formula, symmetry, method, result, experiment
Ni3Mo, No. 223, DFT (PBEsol), min. optical phonon freq. at Γ (imag. as negative) 107.9 cm-1; mean linear expansion coefficient α at room temperature 9.377 10⁻⁶/K; mean Gruneisen parameter ⟨γ⟩ (300 K) 2.160; Cp at room temperature 93.72 J/(mol K); entropy at 298.15 K 124.92 J/(mol K), -
BeO, No. 136, DFT (PBEsol), min. optical phonon freq. at Γ (imag. as negative) 180.9 cm-1; Cp at room temperature 26.28 J/(mol K); entropy at 298.15 K 14.840 J/(mol K), "BeO (P63mc): heat capacity = 26 J/(mol K) (ceramic, 300 K, 99.5% BeO); BeO (hexagonal, P63mc): standard entropy = 14 J/(mol K)"
SnSi3, No. 187, PET-OMAD-S (machine-learned potential), min. optical phonon freq. at Γ (imag. as negative) 38.78 cm-1; mean linear expansion coefficient α at room temperature 3.533 10⁻⁶/K; CTE perpendicular to c at room temperature 4.801 10⁻⁶/K; linear expansion coefficient α∥c at room temperature 0.998 10⁻⁶/K; mean Gruneisen parameter ⟨γ⟩ (300 K) 0.485; Cp at room temperature 86.04 J/(mol K), -
Zr4CN3, No. 47, DFT (PBEsol), min. optical phonon freq. at Γ (imag. as negative) 147.9 cm-1; mean linear expansion coefficient α at room temperature 5.963 10⁻⁶/K; mean Gruneisen parameter ⟨γ⟩ (300 K) 1.730; Cp at room temperature 158.00 J/(mol K); entropy at 298.15 K 145.12 J/(mol K), -
CrB-type CaSi, -, DFT (PBEsol), min. optical phonon freq. at Γ (imag. as negative) 151.4 cm-1; mean linear expansion coefficient α at room temperature 12.77 10⁻⁶/K; mean Gruneisen parameter ⟨γ⟩ (300 K) 1.303; Cp at room temperature 46.92 J/(mol K); entropy at 298.15 K 56.14 J/(mol K), "heat capacity = 46.42 J/(mol K) (orthorhombic, 298.15 K), standard entropy = 45.2 J/(mol K) (orthorhombic, 298 K)"
InAuSc, No. 216, DFT (PBEsol), min. optical phonon freq. at Γ (imag. as negative) 133.3 cm-1; mean linear expansion coefficient α at room temperature 11.12 10⁻⁶/K; mean Gruneisen parameter ⟨γ⟩ (300 K) 1.691; Cp at room temperature 75.48 J/(mol K); entropy at 298.15 K 121.05 J/(mol K), -
Al3GaP3As, No. 25, r2SCAN meta-GGA, min. optical phonon freq. at Γ (imag. as negative) 95.08 cm-1; mean linear expansion coefficient α at room temperature 3.892 10⁻⁶/K; mean Gruneisen parameter ⟨γ⟩ (300 K) 0.604; Cp at room temperature 169.44 J/(mol K); entropy at 298.15 K 185.12 J/(mol K), -
α-MgH2, -, DFT (PBEsol), min. optical phonon freq. at Γ (imag. as negative) 182.3 cm-1; Cp at room temperature 36.15 J/(mol K); entropy at 298.15 K 32.70 J/(mol K), "heat capacity = 35.4 J/(mol K) (298.15 K, evaluated compilation), standard entropy = 31.1 J/(mol K) (single crystal, 298 K)"
PtSnS4, No. 74, DFT (PBEsol), min. optical phonon freq. at Γ (imag. as negative) 70.28 cm-1; mean linear expansion coefficient α at room temperature 5.579 10⁻⁶/K; mean Gruneisen parameter ⟨γ⟩ (300 K) 0.444; Cp at room temperature 133.92 J/(mol K); entropy at 298.15 K 164.10 J/(mol K), -
Sc3AlO, Pm-3m, DFT (PBEsol), min. optical phonon freq. at Γ (imag. as negative) 230.5 cm-1; mean linear expansion coefficient α at room temperature 10.05 10⁻⁶/K; mean Gruneisen parameter ⟨γ⟩ (300 K) 1.491; Cp at room temperature 111.65 J/(mol K); entropy at 298.15 K 118.70 J/(mol K), -
BAl2N3, No. 36, DFT (PBEsol), min. optical phonon freq. at Γ (imag. as negative) 267.5 cm-1; mean linear expansion coefficient α at room temperature 2.683 10⁻⁶/K; mean Gruneisen parameter ⟨γ⟩ (300 K) 0.766; Cp at room temperature 81.30 J/(mol K); entropy at 298.15 K 49.164 J/(mol K), -
SrMg2P2, P-3m1, PET-OMAD-S (machine-learned potential), min. optical phonon freq. at Γ (imag. as negative) 130.0 cm-1; mean linear expansion coefficient α at room temperature 13.48 10⁻⁶/K; CTE perpendicular to c at room temperature 10.10 10⁻⁶/K; linear expansion coefficient α∥c at room temperature 20.26 10⁻⁶/K; mean Gruneisen parameter ⟨γ⟩ (300 K) 1.310; Cp at room temperature 115.10 J/(mol K), -
W3Cr, Pm-3n, r2SCAN meta-GGA, min. optical phonon freq. at Γ (imag. as negative) 106.0 cm-1; mean linear expansion coefficient α at room temperature 4.691 10⁻⁶/K; mean Gruneisen parameter ⟨γ⟩ (300 K) 1.666; Cp at room temperature 95.00 J/(mol K); entropy at 298.15 K 124.36 J/(mol K), -
In2NiPd, No. 225, PET-OMAD-S (machine-learned potential), min. optical phonon freq. at Γ (imag. as negative) 96.68 cm-1; mean linear expansion coefficient α at room temperature 18.15 10⁻⁶/K; mean Gruneisen parameter ⟨γ⟩ (300 K) 2.784; Cp at room temperature 101.32 J/(mol K); entropy at 298.15 K 168.64 J/(mol K), -
AlGaIn2Sb4, No. 115, r2SCAN meta-GGA, min. optical phonon freq. at Γ (imag. as negative) 40.01 cm-1; mean linear expansion coefficient α at room temperature 5.965 10⁻⁶/K; mean Gruneisen parameter ⟨γ⟩ (300 K) 0.710; Cp at room temperature 190.64 J/(mol K); entropy at 298.15 K 314.64 J/(mol K), -
L12 Al3Y, -, DFT (PBEsol), min. optical phonon freq. at Γ (imag. as negative) 182.7 cm-1; mean linear expansion coefficient α at room temperature 13.61 10⁻⁶/K; mean Gruneisen parameter ⟨γ⟩ (300 K) 1.640; Cp at room temperature 93.72 J/(mol K); entropy at 298.15 K 107.24 J/(mol K), -
AlTi, No. 194, r2SCAN meta-GGA, min. optical phonon freq. at Γ (imag. as negative) 138.4 cm-1; mean linear expansion coefficient α at room temperature 8.953 10⁻⁶/K; CTE perpendicular to c at room temperature 11.69 10⁻⁶/K; linear expansion coefficient α∥c at room temperature 3.473 10⁻⁶/K; mean Gruneisen parameter ⟨γ⟩ (300 K) 1.289; Cp at room temperature 47.10 J/(mol K), "AlTi (L1_0, P4/mmm): linear thermal expansion coefficient = 11 10⁻⁶/K; AlTi (P4/mmm): linear thermal expansion coefficient = 11.43 10⁻⁶/K (293 to 1343 K), linear thermal expansion coefficient = 11 10⁻⁶/K (296 to 1273 K), heat capacity = 49.24 J/(mol K) (298 K)"
AlV2, No. 139, DFT (PBEsol), min. optical phonon freq. at Γ (imag. as negative) 271.8 cm-1; mean linear expansion coefficient α at room temperature 6.747 10⁻⁶/K; mean Gruneisen parameter ⟨γ⟩ (300 K) 1.177; Cp at room temperature 68.85 J/(mol K); entropy at 298.15 K 72.87 J/(mol K), -
TiZr2HfN4, No. 47, DFT (PBEsol), min. optical phonon freq. at Γ (imag. as negative) 119.2 cm-1; mean linear expansion coefficient α at room temperature 6.437 10⁻⁶/K; mean Gruneisen parameter ⟨γ⟩ (300 K) 1.802; Cp at room temperature 158.96 J/(mol K); entropy at 298.15 K 153.68 J/(mol K), -
In2STe2, No. 44, PET-OMAD-S (machine-learned potential), min. optical phonon freq. at Γ (imag. as negative) 46.31 cm-1; mean linear expansion coefficient α at room temperature 13.87 10⁻⁶/K; mean Gruneisen parameter ⟨γ⟩ (300 K) 0.639; Cp at room temperature 120.55 J/(mol K); entropy at 298.15 K 219.30 J/(mol K), -
InRh2Mg, No. 225, r2SCAN meta-GGA, min. optical phonon freq. at Γ (imag. as negative) 169.1 cm-1; mean linear expansion coefficient α at room temperature 10.07 10⁻⁶/K; mean Gruneisen parameter ⟨γ⟩ (300 K) 1.877; Cp at room temperature 95.56 J/(mol K); entropy at 298.15 K 126.16 J/(mol K), -
Ti3SnC, Pm-3m, PET-OMAD-S (machine-learned potential), min. optical phonon freq. at Γ (imag. as negative) 171.9 cm-1; mean linear expansion coefficient α at room temperature 7.738 10⁻⁶/K; mean Gruneisen parameter ⟨γ⟩ (300 K) 1.459; Cp at room temperature 106.30 J/(mol K); entropy at 298.15 K 123.50 J/(mol K), -
Al2PBi, No. 122, PET-OMAD-S (machine-learned potential), min. optical phonon freq. at Γ (imag. as negative) 50.16 cm-1; mean linear expansion coefficient α at room temperature 3.482 10⁻⁶/K; mean Gruneisen parameter ⟨γ⟩ (300 K) 0.421; Cp at room temperature 88.72 J/(mol K); entropy at 298.15 K 124.68 J/(mol K), -
In4N3P, No. 8, DFT (PBEsol), min. optical phonon freq. at Γ (imag. as negative) 53.95 cm-1; mean linear expansion coefficient α at room temperature 4.064 10⁻⁶/K; mean Gruneisen parameter ⟨γ⟩ (300 K) 0.658; Cp at room temperature 166.56 J/(mol K); entropy at 298.15 K 209.76 J/(mol K), -
Ru2ZrGe, No. 225, r2SCAN meta-GGA, min. optical phonon freq. at Γ (imag. as negative) 175.0 cm-1; mean linear expansion coefficient α at room temperature 7.334 10⁻⁶/K; mean Gruneisen parameter ⟨γ⟩ (300 K) 1.946; Cp at room temperature 94.48 J/(mol K); entropy at 298.15 K 119.08 J/(mol K), -
ScYSb2, No. 166, r2SCAN meta-GGA, min. optical phonon freq. at Γ (imag. as negative) 119.4 cm-1; mean linear expansion coefficient α at room temperature 10.32 10⁻⁶/K; CTE perpendicular to c at room temperature 10.52 10⁻⁶/K; linear expansion coefficient α∥c at room temperature 9.924 10⁻⁶/K; mean Gruneisen parameter ⟨γ⟩ (300 K) 1.428; Cp at room temperature 97.52 J/(mol K), -
AgPbSb, F-43m, r2SCAN meta-GGA, min. optical phonon freq. at Γ (imag. as negative) 49.50 cm-1; mean linear expansion coefficient α at room temperature 24.74 10⁻⁶/K; mean Gruneisen parameter ⟨γ⟩ (300 K) 2.947; Cp at room temperature 78.75 J/(mol K); entropy at 298.15 K 164.16 J/(mol K), -
MgNi2Al, Fm-3m, DFT-LDA, min. optical phonon freq. at Γ (imag. as negative) 167.5 cm-1; mean linear expansion coefficient α at room temperature 12.62 10⁻⁶/K; mean Gruneisen parameter ⟨γ⟩ (300 K) 1.792; Cp at room temperature 92.24 J/(mol K); entropy at 298.15 K 104.84 J/(mol K), -
WMo2Ta, P4/mmm, r2SCAN meta-GGA, min. optical phonon freq. at Γ (imag. as negative) 114.1 cm-1; mean linear expansion coefficient α at room temperature 4.720 10⁻⁶/K; CTE perpendicular to c at room temperature 4.446 10⁻⁶/K; linear expansion coefficient α∥c at room temperature 5.270 10⁻⁶/K; mean Gruneisen parameter ⟨γ⟩ (300 K) 1.578; Cp at room temperature 95.04 J/(mol K), -
ZnCu2Hf, No. 225, PET-OMAD-S (machine-learned potential), min. optical phonon freq. at Γ (imag. as negative) 140.6 cm-1; mean linear expansion coefficient α at room temperature 14.36 10⁻⁶/K; mean Gruneisen parameter ⟨γ⟩ (300 K) 2.037; Cp at room temperature 98.24 J/(mol K); entropy at 298.15 K 151.88 J/(mol K), -
Al2SbBi, No. 115, DFT (PBEsol), min. optical phonon freq. at Γ (imag. as negative) 47.57 cm-1; mean linear expansion coefficient α at room temperature 4.088 10⁻⁶/K; mean Gruneisen parameter ⟨γ⟩ (300 K) 0.475; Cp at room temperature 92.20 J/(mol K); entropy at 298.15 K 145.00 J/(mol K), -
pseudocubic Si3P4, No. 215, r2SCAN meta-GGA, min. optical phonon freq. at Γ (imag. as negative) 163.6 cm-1; mean linear expansion coefficient α at room temperature 4.247 10⁻⁶/K; mean Gruneisen parameter ⟨γ⟩ (300 K) 0.563; Cp at room temperature 142.10 J/(mol K); entropy at 298.15 K 139.72 J/(mol K), -